Computed values

When Pb2SnSTe2 [P3m1] (-1.6% (0001) biaxial strain) is calculated with hybrid DFT (HSE06), the calculated bandgap is 0.44 eV. We ran vdW-DF3-opt1 on a sheet of WSnS4 [Pmmn] (3 layers thick) and found that its calculated bandgap is 0.00 eV. We ran BEEF-vdW on Cd4SnSe2Te3 [R3m] and found that its calculated bandgap is 0.00 eV. We ran r2SCAN+rVV10 on YTeS [Cmcm] and found that its calculated bandgap is 0.00 eV. We ran PBE0+SOC on AgGa2AsTe2 [I-4m2] and found that its calculated bandgap is 1.08 eV. When CrGeON [P4/nmm] is calculated with r2SCAN+rVV10, the calculated bandgap is 0.00 eV. When Pr2Fe2O3Se2 [I4/mmm] (-1.5% (001) biaxial strain) is calculated with DFT (r2SCAN), the calculated bandgap is 0.00 eV. When HfRuCuSi2 [I-4m2] (+1.5% (001) biaxial strain) is calculated with SCAN, the calculated bandgap is 0.00 eV. When Pd7SnP2Te2 [I4/mmm] is calculated with hybrid DFT (HSE06), the calculated bandgap is 0.00 eV. When CdTeI6 [R-3] is calculated with hybrid DFT (HSE06), the calculated bandgap is 1.84 eV. When SrBi2O6 [P-31m] is calculated with HSEsol, the calculated bandgap is 3.00 eV. When it is measured, the band gap is 1.93 eV (PbSb2O6 type). We ran hybrid DFT (HSE06) on RuO2 [P42/mnm] and found that its calculated bandgap is 0.00 eV. In the lab, it shows a band gap of 0 eV (a metal, no gap). We ran DFT (r2SCAN) on Zr5Al2B3 [R-3m] and found that its calculated bandgap is 0.00 eV. When LiInSe2 [R-3m] is calculated with hybrid DFT (HSE06), the calculated bandgap is 1.67 eV. Measurements on LiInSe2 (Pna21) find a band gap of 2.86 eV. When K3YF6 [P21/c] is calculated with revPBE, the calculated bandgap is 6.49 eV. When CeNpBr6 [C2/m] is calculated with hybrid DFT (HSE06), the calculated bandgap is 3.38 eV. We ran mTASK on MgSnPSb [I212121] (at the lattice parameters of MgSnPAs) and found that its calculated bandgap is 1.46 eV. When Rb5RuO4 [P4/nmm] is calculated with hybrid DFT (HSE06), the calculated bandgap is 0.07 eV. We ran GW (G0W0@r2SCAN) on As2Te3O11 [P-1] and found that its calculated bandgap is 5.43 eV. When Cd3Zn2Se3Te2 [Cm] (-2.25% [100] uniaxial strain, lateral dimensions fixed) is calculated with GLLB-SC, the calculated bandgap is 1.16 eV. We ran MGGAC on rock-salt HfC and found that its calculated bandgap is 0.00 eV. We ran hybrid DFT (HSE06) on CaYMo2O6 [Pm] and found that its calculated bandgap is 1.36 eV. We ran DFT (LDA) on Ga2Te5 [I4/m] (uniaxial strain ε = +1.5% along [100]) and found that its calculated bandgap is 0.76 eV. In experiments on Ga2Te5 (I4/m), the smallest direct gap is 1.36 eV (film, optical absorption corrected for scattering). We ran HSE12s on FeCu12In3 [P4/mmm] and found that its calculated bandgap is 0.00 eV.